{"compound": "Ba₂AuP", "space_group": "Fm3̄m, no. 225", "method": "HSE06", "calculated Eg^dir [eV]": 1.30}
{"compound": "FrGdS₂", "space_group": "R3̄m, no. 166", "method": "HSE06", "calculated Eg^dir [eV]": 3.09, "calculated band-gap energy (incl. SOC) [eV]": 2.93}
{"compound": "Tl3MoF7", "space_group": "Cm", "method": "HSE06", "calculated Eg^dir [eV]": 3.11}
{"compound": "KAgIBr₆", "space_group": "P1, no. 1", "method": "HSE06", "calculated Eg^dir [eV]": 1.06, "calculated band-gap energy (incl. SOC) [eV]": 1.00}
{"compound": "LuBiO₃", "space_group": "Pnma, no. 62", "method": "GW (G0W0 from r2SCAN)", "calculated Eg^dir [eV]": 4.41, "quasiparticle renormalization factor Z at the VBM": 0.77, "quasiparticle weight at the conduction band minimum": 0.82, "calculated band-gap energy (incl. SOC) [eV]": 3.95, "calculated direct band gap with SOC [eV]": 3.95}
{"compound": "CuPtIrS4", "space_group": "Imma", "method": "HSE06", "calculated Eg^dir [eV]": 0.92, "calculated band-gap energy (incl. SOC) [eV]": 0.93, "calculated direct band gap with SOC [eV]": 0.93}
{"compound": "FePtSb₆", "space_group": "C2/m, no. 12", "method": "HSE06", "calculated Eg^dir [eV]": 0.52, "calculated band-gap energy (incl. SOC) [eV]": 0.47, "calculated direct band gap with SOC [eV]": 0.53}
{"compound": "YCrUO₆", "space_group": "P3̄1c, no. 163", "method": "HSE06", "calculated Eg^dir [eV]": 3.27, "calculated band-gap energy (incl. SOC) [eV]": 3.09}
{"compound": "PbGeTe₂", "space_group": "R3m, no. 160", "method": "HSE06", "calculated Eg^dir [eV]": 1.10}
{"compound": "SrCuCoF₆", "space_group": "C2, no. 5", "method": "HSE06", "calculated Eg^dir [eV]": 3.54}
{"compound": "C₂₄H₂₄BN", "space_group": "I4̄2m, no. 121", "method": "HSE06", "calculated Eg^dir [eV]": 4.86, "calculated band-gap energy (incl. SOC) [eV]": 4.80}
{"compound": "CsRbGeOSeS", "space_group": "C2/m, no. 12", "method": "HSE06", "calculated Eg^dir [eV]": 3.75, "calculated band-gap energy (incl. SOC) [eV]": 3.61}
{"compound": "V₃O₅F₃", "space_group": "Cc, no. 9", "method": "HSE06", "calculated Eg^dir [eV]": 2.21}
{"compound": "CrF3·2H2O", "space_group": "P21/c", "method": "HSE06", "calculated Eg^dir [eV]": 5.51}
{"compound": "CsMn(HSO₄)(SO₄)·2H₂O", "space_group": "P1, no. 1", "method": "HSE06", "calculated Eg^dir [eV]": 5.75}
{"compound": "Mg₃Se₂S", "space_group": "P3̄m1, no. 164", "method": "HSE06", "calculated Eg^dir [eV]": 3.73, "calculated band-gap energy (incl. SOC) [eV]": 2.67}
{"compound": "C30H30N6O4", "space_group": "P-1", "method": "HSE06", "calculated Eg^dir [eV]": 0.54, "calculated band-gap energy (incl. SOC) [eV]": 0.45, "calculated direct band gap with SOC [eV]": 0.54}
{"compound": "CdAlIO₆", "space_group": "P3̄1c, no. 163", "method": "r2SCAN", "calculated Eg^dir [eV]": 2.91, "calculated band-gap energy (incl. SOC) [eV]": 2.78}
{"compound": "AlBSF₄", "space_group": "Fmm2, no. 42", "method": "r2SCAN+rVV10", "calculated Eg^dir [eV]": 4.68}
{"compound": "Al2CS", "space_group": "Pna21", "method": "r2SCAN+rVV10", "calculated Eg^dir [eV]": 3.14}
{"compound": "Mg3ZnO4", "space_group": "Pm-3m", "method": "HSE06", "calculated Eg^dir [eV]": 5.29}
{"compound": "Sc2PdPtSb2", "space_group": "Pm", "method": "HSE06", "calculated Eg^dir [eV]": 0.66, "calculated band-gap energy (incl. SOC) [eV]": 0.45, "calculated direct band gap with SOC [eV]": 0.54}
{"compound": "Na₃MnH₇", "space_group": "Fmm2, no. 42", "method": "r2SCAN", "calculated Eg^dir [eV]": 0.73}
{"compound": "CsRb₂As₂", "space_group": "C2/m, no. 12", "method": "HSE06", "calculated Eg^dir [eV]": 0.12}
{"compound": "Lu2HfO5", "space_group": "Cmcm", "method": "HSE06", "calculated Eg^dir [eV]": 5.84, "calculated band-gap energy (incl. SOC) [eV]": 5.69}
{"compound": "Tl₂Pd₃(P₂O₇)₂", "space_group": "Imma, no. 74", "method": "HSE06", "calculated Eg^dir [eV]": 3.46, "calculated band-gap energy (incl. SOC) [eV]": 3.37, "calculated direct band gap with SOC [eV]": 3.45}
{"compound": "C2H7NS", "space_group": "Cc", "method": "HSE06", "calculated Eg^dir [eV]": 4.91, "calculated band-gap energy (incl. SOC) [eV]": 4.86}
{"compound": "NaMg₂Mo₂O₈(OH)·H₂O", "space_group": "Cm, no. 8", "method": "HSE06", "calculated Eg^dir [eV]": 5.76, "calculated band-gap energy (incl. SOC) [eV]": 5.76, "volumetric mass density [g/cm³]": 3.44, "energy above the lowest-energy combination of other phases [meV per atom]": -5}
{"compound": "BaMgF₄", "space_group": "Cmc2₁, no. 36", "measured": "optical gap = 9.5 eV (absorption onset from transmission and excitation spectra)", "method": "r2SCAN", "calculated Eg^dir [eV]": 8.03}
{"compound": "Cd₂CP₂O₆Cl₂·5H₂O", "space_group": "P1̄, no. 2", "method": "r2SCAN+rVV10", "calculated Eg^dir [eV]": 4.53}
{"compound": "ordered WSe₁.₅S₀.₅", "space_group": "P6̄m2, no. 187", "method": "GW (G0W0 from r2SCAN)", "calculated Eg^dir [eV]": 1.11, "quasiparticle renormalization factor Z at the VBM": 0.76, "quasiparticle weight at the conduction band minimum": 0.76, "calculated band-gap energy (incl. SOC) [eV]": 0.90, "calculated direct band gap with SOC [eV]": 0.90}
{"compound": "ferroelectric orthorhombic ZrO₂", "measured": "ZrO2 (monoclinic, P21/c): smallest direct gap = 5.3 eV (electron energy loss spectroscopy)", "method": "HSE06", "calculated Eg^dir [eV]": 5.63}